DFT results

At the MACE-MPA-0 (machine-learned potential) level, VNbTiRu3 in P4mm shows a bulk modulus of 220 GPa.
According to r²SCAN, Ni$_8$Cu$_3$ZnGa$_2$Ge$_5$ in #1 has a bulk modulus of 154 GPa.
According to r²SCAN, Sc$_2$MgMn in #123 has a bulk modulus of 56 GPa.
According to r²SCAN, CsIr2Ge2 in I4/mmm has a bulk modulus of 43 GPa.
At the r²SCAN level, MgRuSn in #107 shows a bulk modulus of 116 GPa.
According to r²SCAN, Sr$_2$FeTi$_2$N$_5$ in #71 has a bulk modulus of 160 GPa.
At the r2SCAN+rVV10 level, RbSr$_{10}$SnSb$_9$ in #45 shows a bulk modulus of 34 GPa.
According to r2SCAN+U, MgMn$_2$V$_2$O$_8$ in #38 has a bulk modulus of 102 GPa.
At the r2SCAN+rVV10 level, SrSb$_2$O$_4$ in #12 shows a bulk modulus of 25 GPa.
At the MACE-MPA-0 (machine-learned potential) level, Hf2CoPtGe2 in P3m1 shows a bulk modulus of 147 GPa.
At the r²SCAN level, YbAl$_3$ in #194 shows a bulk modulus of 69 GPa. When YbAl3 (Pm-3m) is measured, the bulk modulus is 65.2 GPa (powder, 295 K, synchrotron X-ray diffraction in a diamond anvil cell to 40 GPa).
According to r²SCAN, Hf$_2$NiAs in #11 has a bulk modulus of 162 GPa.
At the r2SCAN+rVV10 level, Ca$_2$SnSe$_3$ in #71 shows a bulk modulus of 54 GPa.
At the r²SCAN level, Sc$_2$Mg$_2$Cu$_2$AgZn in #115 shows a bulk modulus of 82 GPa.
According to r²SCAN, HoFeC2 in Amm2 has a bulk modulus of 162 GPa.
According to r²SCAN, La$_2$CoPt$_3$Si$_4$ in #115 has a bulk modulus of 143 GPa.